DFT results

Ga2SnGeS6 (space group Fdd2, #43)
functional: DFT-PBEsol
a: 7.180 Å
b-axis lattice constant: 44.633 Å
cell parameter along the c axis: 11.723 Å
experimental value: a = 7.229, b = 45.366, c = 11.607 Å (298 K, diffraction, on the paper's own axes)

ZrS3 (space group P21/m, #11), uniaxial strain ε = +1.5% along [010]
functional: r²SCAN+D3(BJ)
a: 5.122 Å
b-axis lattice constant: 3.688 Å
cell parameter along the c axis: 8.949 Å
ρ_calc: 3.711 g cm⁻³
average nearest-neighbour interatomic distance: 2.340 Å
minimum first-shell distance around Zr: 2.615 Å
experimental value: ZrS3 (P21/m): a = 5.111, b = 3.618, c = 8.973 Å (powder XRD at room temperature, on the paper's own axes); unstrained ZrS3 (monoclinic, P21/m): density 3.66 g/cm³ (298 K)

Mn3B4 (space group Immm, #71), -1.6% (100) biaxial strain
functional: DFT-PBEsol
a: 2.972 Å
b-axis lattice constant: 2.892 Å
cell parameter along the c axis: 12.43 Å
ρ_calc: 6.468 g cm⁻³
average nearest-neighbour interatomic distance: 1.892 Å
minimum first-shell distance around B: 1.684 Å
experimental value: Mn3B4 (Immm): a = 2.96, b = 3.032, c = 12.86 Å (diffraction, on the paper's own axes); unstrained Mn3B4 (Immm): density 6.12 g/cm³

GeSnSSe3 (space group P1, #1)
functional: r²SCAN+rVV10
a: 3.676 Å
b-axis lattice constant: 6.366 Å
cell parameter along the c axis: 7.127 Å
ρ_calc: 5.300 g cm⁻³
average nearest-neighbour interatomic distance: 2.545 Å
mean interatomic distance between tin and its 6 nearest neighbouring atoms: 2.661 Å

Ti2RuNiBi2 (space group I-42d), -0.8% biaxial strain in the (001) plane
functional: DFT-HSE06
a: 6.069 Å
cell parameter along the c axis: 12.28 Å
ρ_calc: 9.893 g cm⁻³
average nearest-neighbour interatomic distance: 2.587 Å
minimum first-shell distance around Bi: 2.579 Å
maximum first-shell Bi–neighbour separation r_max: 3.072 Å

TiTaN (space group P3m1, #156), P incorporated on the N sublattice (P_N), on 1 of 9 sublattice sites
functional: DFT-r2SCAN
a: 3.068 Å
cell parameter along the c axis: 4.870 Å
average distance from the dopant site to its 6 nearest neighbors: 2.294 Å
ΔV/V (per-atom volumes): 3.460 %

LaIrGeN (space group P4/nmm, #129)
functional: DFT-PBEsol
a: 4.028 Å
cell parameter along the c axis: 8.452 Å
ρ_calc: 10.12 g cm⁻³
average nearest-neighbour interatomic distance: 2.127 Å

PtNi2B (space group Cmcm, #63)
functional: DFT-r2SCAN
a: 2.836 Å
b-axis lattice constant: 8.363 Å
cell parameter along the c axis: 7.041 Å
ρ_calc: 12.86 g cm⁻³
average nearest-neighbour interatomic distance: 2.065 Å
minimum atomic pair distance r_min: 2.016 Å